[r2SCAN+rVV10] AlSb1−xPx (x = 0.364) in F-43m, #216, chemically disordered alloy: ΔHf = -0.37 eV atom⁻¹
[r²SCAN] orthorhombic Ca6Pd2Au in Immm, #71: ΔHf = -0.52 eV atom⁻¹
[r²SCAN] orthorhombic TbMnSi in Pnma, #62: ΔHf = -0.66 eV atom⁻¹
[MACE-MPA-0 (machine-learned potential)] TbY2AuZn2 in P-3m1: ΔHf = -0.53 eV atom⁻¹
[r²SCAN] orthorhombic lithium monophosphide in P2_12_12_1, #19: ΔHf = -0.60 eV atom⁻¹
[r²SCAN] Mg8ThSi7F48 in R-3: ΔHf = -3.66 eV atom⁻¹
[r²SCAN] monoclinic Ca3Hf5Zr2N10 in C2/m, #12: ΔHf = -1.86 eV atom⁻¹
[N12] tetragonal LaAg2AlPb in I4mm, #107, I4mm order with 100% unlike pairs (remark: doubtful: it includes the strain energy of another functional's geometry): ΔHf = -0.29 eV atom⁻¹
[r²SCAN] Ba2Ag4Zn3In in P-4m2: ΔHf = -0.23 eV atom⁻¹
[r²SCAN] hexagonal Ba3MoSe5 in P-62m, #189: ΔHf = -1.70 eV atom⁻¹
[r2SCAN+rVV10] triclinic NbPTe3Se in P-1, #2: ΔHf = -0.22 eV atom⁻¹
[r²SCAN] primitive-mixed CuAu CZTS: ΔHf = -0.57 eV atom⁻¹; vs experiment: Cu2ZnSnS4 (I-4): formation enthalpy -467.6 kJ/mol